trigonal Li2Nb2SeS3 (P3m1, No. 156) was studied in r2SCAN, where its electron DOS mass mde equals 2.0 m_e, its effective density of states in the conduction band at 300 K equals 7.2e+19 cm^-3, its ΔE to next CB equals 0.45 eV, its mh equals 0.61 m_e, its hole DOS effective mass equals 0.60 m_e and its valence band effective density of states Nv at 300 K equals 1.2e+19 cm^-3.
Within r2SCAN, Zr4Se3S (C2) is found to have a lattice parameter along the a axis of 5.031 angstrom, a cell parameter along the b axis of 12.38 angstrom, a unit-cell parameter c of 5.030 angstrom, a mass per unit volume of 6.717 g/cm3, an average nearest-neighbor distance of 2.702 angstrom and a lattice parameter β (conventional cell) of 90.23 deg.
rhombohedral K3Cr3TaSe8 (R-3m, No. 166) was studied in r²SCAN+rVV10, where its net magnetic moment μ equals 0.67 μB per atom.
Within r²SCAN+SOC, tetragonal Ag2ZnSiTe4 (I-4, No. 82) is found to have a ΔSO of 0.67 eV, a hole-band spin splitting of 20 meV, a valence-band spin-splitting constant of 0.45 eV Å and a conduction-band spin splitting of 0.00 meV.
monoclinic SnNTe (P2_1/c, No. 14) was studied in r²SCAN+rVV10, where its occupation n_5s per Te atom equals 1.8, its occupied Te 5s band center relative to the valence band maximum equals -11.43 eV, its occupation n_5p per Te atom equals 4.3 and its occupied Te 5p band center relative to the valence band maximum equals -2.89 eV.
Within r²SCAN shifted to the HSE06 gap, Rb2K3RuO6 (C2/m) is found to have a b-axis refractive index at 589 nm of 1.48, a refractive index n at 13° from [100] (λ = 589 nm) of 2.11 and a n (λ = 589 nm, E at 34° to c) of 2.42.
TaNbRu2Co2 (Imm2) was studied in PBEsol, where its lowest q = 0 optical phonon frequency ν_opt (minus sign if imaginary) equals -120.7 1/cm.
Within r²SCAN+rVV10, hexagonal BiFeO3 (P6_3cm, No. 185) is found to have a volume per atom of 13.2 Å³/atom. In experiments on BiFeO3 (R3c), the volume is 12.48 Å³/atom (diffraction).